DFT results

crystal  symmetry  system  lab value  theory  remark  result
trigonal YAlN₂  No. 156  +1.5% (0001) biaxial strain  -  GGA-PBEsol  -  modulus of rigidity (Hill average) 43.21 GPa; VRH Young's modulus 116.8 GPa; second-order elastic constant C11 189.3 GPa; second-order elastic constant C12 92.97 GPa; second-order elastic constant C13 110.8 GPa
VZrTiN3  I4mm  -  -  SevenNet-0 (machine-learned potential)  -  modulus of rigidity (Hill average) 94.50 GPa; VRH Young's modulus 252.0 GPa; second-order elastic constant C11 419.5 GPa; second-order elastic constant C12 282.8 GPa; second-order elastic constant C13 135.9 GPa; second-order elastic constant C33 363.9 GPa
zinc-blende GaP  F-43m  -  shear modulus 58 GPa (zincblende, isotropic polycrystal average), Young's modulus 140 GPa, C11 141.2 GPa (zincblende, single crystal, 300 K, n-type, 1-8e16 cm-3), C12 62 GPa (zincblende, 300 K), C44 71.43 GPa, Poisson's ratio 0.307 (zincblende)  GGA-PBEsol  -  modulus of rigidity (Hill average) 53.55 GPa; VRH Young's modulus 132.8 GPa; second-order elastic constant C11 135.2 GPa; second-order elastic constant C12 59.79 GPa; second-order elastic constant C44 67.72 GPa; Poisson's ratio ν_H in the Hill approximation 0.239
orthorhombic FeSeS  No. 18  2/2 superlattice  -  PET-OMat-S (machine-learned potential)  -  modulus of rigidity (Hill average) 101.7 GPa; VRH Young's modulus 241.1 GPa; Poisson's ratio ν_H in the Hill approximation 0.185; polycrystalline longitudinal sound velocity 6.575 km s⁻¹; transverse wave speed c_T in a polycrystalline solid 4.085 km s⁻¹; Debye temperature from elastic constants 541.7 K
monoclinic ZrO2  P21/c  at 3 GPa  ZrO2 (baddeleyite, P21/c) at ambient pressure: shear modulus 97 GPa; ZrO2 (monoclinic, P21/c) at ambient pressure: Young's modulus 250 GPa, Poisson's ratio 0.3 (ceramic); ZrO2 (phase not stated) at ambient pressure: longitudinal speed of sound 7020 m/s (ceramic, sample density 5.70 g/cm3), transverse speed of sound 3660 m/s (ceramic, sample density 5.70 g/cm3)  GGA-PBEsol  -  modulus of rigidity (Hill average) 94.23 GPa; VRH Young's modulus 238.5 GPa; Poisson's ratio ν_H in the Hill approximation 0.266; polycrystalline longitudinal sound velocity 7.032 km s⁻¹; transverse wave speed c_T in a polycrystalline solid 3.972 km s⁻¹
cubic Y₂ZnHg  No. 225  -  -  GGA-PBEsol  -  modulus of rigidity (Hill average) 31.35 GPa; VRH Young's modulus 82.00 GPa; frequency of the highest optical mode at Γ in the computed cell 149.8 cm⁻¹; excess enthalpy over a mechanical mixture of Pm3̄m YZn and Pm3̄m YHg 11.93 meV atom⁻¹; Poisson's ratio ν_H in the Hill approximation 0.308; polycrystalline longitudinal sound velocity 3.789 km s⁻¹
trigonal Hg₂BeTe₃  No. 156  -  -  GGA-PBEsol  doubtful: the k-mesh, or the interpolation on it, may be too coarse  modulus of rigidity (Hill average) 15.27 GPa; VRH Young's modulus 41.19 GPa; second-order elastic constant C11 62.00 GPa; second-order elastic constant C12 34.79 GPa; second-order elastic constant C13 32.47 GPa; second-order elastic constant C33 88.61 GPa
rhombohedral ScInN₂  No. 166  -  -  MACE-MPA-0 (machine-learned potential)  -  modulus of rigidity (Hill average) 93.91 GPa; VRH Young's modulus 235.2 GPa; second-order elastic constant C11 338.1 GPa; second-order elastic constant C12 111.2 GPa; second-order elastic constant C13 72.21 GPa; second-order elastic constant C33 257.4 GPa
cubic PbCl₂  No. 225  -  PbCl2 (orthorhombic, Pnma): shear modulus 10.24 GPa (298 K, Hill average of single-crystal constants, Brillouin scattering elastic constants), Poisson's ratio 0.342 (single crystal, 298 K, isotropic Hill average from single-crystal elastic constants, Brillouin scattering)  PET-OMAD-S (machine-learned potential)  -  modulus of rigidity (Hill average) 11.19 GPa; VRH Young's modulus 30.86 GPa; second-order elastic constant C11 69.77 GPa; second-order elastic constant C12 29.08 GPa; second-order elastic constant C44 7.32 GPa; Poisson's ratio ν_H in the Hill approximation 0.379
B2 RhAl  -  -  -  GGA-PBEsol  -  modulus of rigidity (Hill average) 104.5 GPa; VRH Young's modulus 269.4 GPa; second-order elastic constant C11 328.8 GPa; second-order elastic constant C12 154.6 GPa; second-order elastic constant C44 118.0 GPa; frequency of the highest optical mode at Γ in the computed cell 341.0 cm⁻¹
AlSb  F-43m  -  shear modulus 31.9 GPa, Young's modulus 83 GPa (polycrystal, 298 K), C11 89.4 GPa (cubic ZnS structure), C12 44.2 GPa (single crystal, 298 K, adiabatic), C44 41.55 GPa (sphalerite, 300 K, ultrasonic wave propagation)  GGA-PBEsol  -  modulus of rigidity (Hill average) 29.17 GPa; VRH Young's modulus 74.10 GPa; second-order elastic constant C11 80.73 GPa; second-order elastic constant C12 40.17 GPa; second-order elastic constant C44 37.22 GPa
CsCl-type MgAu  -  -  -  PET-OMAD-S (machine-learned potential)  -  modulus of rigidity (Hill average) 31.75 GPa; VRH Young's modulus 84.76 GPa; second-order elastic constant C11 104.0 GPa; second-order elastic constant C12 76.36 GPa; second-order elastic constant C44 54.80 GPa; frequency of the highest optical mode at Γ in the computed cell 259.0 cm⁻¹